Simulation summary

According to r²SCAN, A15 molybdenum has a Mo 4d PDOS at E_F (states/eV/Mo atom) of 0.47. According to PBEsol, CsRbCd2P2 (space group P4mm, No. 99) has a hole conductivity effective mass (directional harmonic mean) of 0.456 mₑ, a Hill shear modulus of 15.72 GPa, a Hill Young's modulus E_H of 38.62 GPa, a second-order elastic constant C11 of 65.26 GPa and a second-order elastic constant C12 of 11.97 GPa. According to PBEsol, Ni-site Be (Be_Ni) in L12 PtNi3 (space group Pm-3m, No. 221) (1 of 24 replaced) has an energy of substitution of -0.81 eV. At the r²SCAN level, CaAu3Ge (space group P4/nmm, No. 129) shows a Fermi-level DOS including spin-orbit effects of 0.42 per eV per atom. At the Eliashberg theory (on r²SCAN's linear response, with PBEsol's spin-orbit correction) level, PtRhTe3 (space group R-3m, No. 166) shows a γ (r2SCAN, with SOC correction if any) of 10.95 mJ/(mol K²), a T_c (anisotropic Eliashberg, r2SCAN, any SOC correction included) of 2.6 K, an electron-phonon coupling parameter λ_el-ph of 0.71, an isotropic Eliashberg T_c of 2.4 K, an intrinsic London penetration depth from r²SCAN, with any correction for spin-orbit coupling of 66 nm and a ξ_clean (r²SCAN, incl. spin-orbit coupling correction, if any) of 168 nm. According to r²SCAN+rVV10 shifted to the HSE06 gap, C7H13BCl3NTi (space group P2_1, No. 4) has a photon energy at which the direct absorption coefficient reaches 1 μm⁻¹ of 3.01 eV, a calculated onset energy in excess of the band gap E_g of 0.02 eV, a photon energy at which the direct absorption coefficient reaches 10 μm⁻¹ of 4.18 eV, a direct absorption coefficient at 589 nm of 0.00 per μm and a η_max of an ideal 0.5 μm thick solar cell (direct transitions only) of 3.6 %. At the HSE06 level, In_Ge at the GaAs/Ge(001) heterointerface (areal density 1.55 × 10¹⁴ cm⁻²) shows a segregation energy from bulk Ge of -0.72 eV. At the r²SCAN level, AgLiTe (space group Pnma, No. 62) (with the lattice vectors of NaLiTe) shows an average nearest-neighbor distance of 2.773 Å and an average distance from the Ag site to its 16 nearest neighbors of 3.617 Å. According to RPA+ on HSE06's orbitals, migration of the Sb interstitial in zirconium oxide (ZrO2) (monoclinic, q=+5) (remark: r2SCAN's barrier changed by -0.31 eV from the smaller supercell to the larger, so it may not be converged in the cell's size; r2SCAN's value in the smaller cell, where this and the later corrections are taken, differs from the larger cell's by 0.32 eV; In earlier runs, with structures that HSE06 relaxed itself, its barrier was 2.37 eV, so r2SCAN's may not suit this or the later methods; this method missed its lab check) has a diffusion barrier along [1 0 1] of 2.42 eV. At the r²SCAN+rVV10 level, TlCuRhBr6 (space group C2) shows an energy above the hull (EAH) of 66 meV atom⁻¹, a cohesion energy of 2.90 eV/atom, a density ρ of 5.38 g/cc and a DFT+SOC formation energy of -0.520 eV/atom. At the HSE06+SOC level, AgBiSCl2 (space group Cmcm, No. 63) shows a S_undoped(900 K) with DOS scattering of -630 μV K⁻¹. According to r²SCAN+rVV10, the (01-12) face of antimony(III) selenide (Sb2Se3) (space group R-3c, No. 167) (terminated by Se over Sb) has a calculated surface bandgap E_g of 0.11 eV. At the HSE06 level, Cd2Zn2S3Se (space group Pm, No. 6) shows a calculated energy gap of 2.38 eV. At the HSE06 level, barium platinate (BaPtO3) (space group P6_3cm, No. 185) shows a calculated energy gap of 3.70 eV. At the HSE06 level, amorphous 35.1Al2O3-43.3SiO2-14.2Ta2O5-7.5TiO2 (mol%) (remark: a learned potential made the glass) shows a calculated band gap (tail states included) of 4.750 eV. At the r²SCAN level, K2RhN2 (space group P-3m1) shows a bare plasma frequency ω_pl of 4.60 eV, a Fermi velocity v_F (rms) of 9.52 ×10⁵ m/s, a ρ_0λ product of 22.1 ×10⁻¹⁶ Ω m², a lowest Drude plasma frequency of 0.61 eV, a max. plasma freq. of 7.93 eV and a product of bulk resistivity and mean free path (ρ_0λ) along the optimal axis of 7.45 ×10⁻¹⁶ Ω m². According to r²SCAN, beta-bismuth trioxide has a rate of change of the top mode's frequency with pressure of 4.4 cm-1/GPa, a −∂ln ν/∂ln V for the topmost phonon mode of 0.24, a minimum mode Grüneisen parameter for frequencies at or above 50 cm-1 of -1.0 and a volumetric elastic modulus of 35 GPa. In experiments on it, the bulk modulus is 38 GPa (powder, synchrotron X-ray diffraction in a diamond anvil cell). According to r²SCAN, MgPd5Ag4 (space group P4/mmm) has a ρλ product along the least favorable axis of 16.4 ×10⁻¹⁶ Ω m². At the r²SCAN+SOC level, n-type carriers in Na3Sn2ClF6 (space group R-3c, No. 167) shows an absolute Seebeck coefficient S(T = 600 K) at doping level N = 1e+18 cm⁻³ of -659 μV K⁻¹, an absolute Seebeck coefficient S(T = 600 K) at doping level N = 1e+19 cm⁻³ of -461 μV K⁻¹, an absolute Seebeck coefficient S(T = 600 K) at doping level N = 1e+20 cm⁻³ of -263 μV K⁻¹ and an absolute Seebeck coefficient S(T = 600 K) at doping level N = 1e+21 cm⁻³ of -90 μV K⁻¹. According to r²SCAN+rVV10, Ba4IrI2Br (space group P2/m, No. 10) has a shortest Ba–Ir distance of 2.90 Å, a shortest Ba–Br distance of 3.31 Å and a shortest Ba–I distance of 3.49 Å. At the LDA (VWN) level, SrGe2P2 (space group C2/m) shows a DOS within ~0.4 eV of E_F of 0.098 states/eV per atom. At the PBEsol level, PtCu (space group P4mm, No. 99) shows a ρ_ph(300 K) in the ab plane of 6.270 uOhm cm, a phonon contribution to the c-axis resistivity at 300 K of 9.667 uOhm cm, a λ of 0.342 and an electron mean free path at 300 K of 14.12 nm. At the r²SCAN level, Ca3Al2Ge3O12 (space group Ia-3d, No. 230) (calculated at 600 K) shows a κ_lat without phonon-isotope scattering of 5.3 W/m·K, a C_V per unit volume of 3.39 MJ/(m³ K), a heat-capacity-weighted relative anharmonic linewidth (% of phonon frequency) of 2.7 and a percentage ratio of third-order to harmonic forces under classical thermal sampling of 20. According to HSE06, Ca2GeSiN4 (space group I-4) has a volume per atom of 12.5 Å3/atom.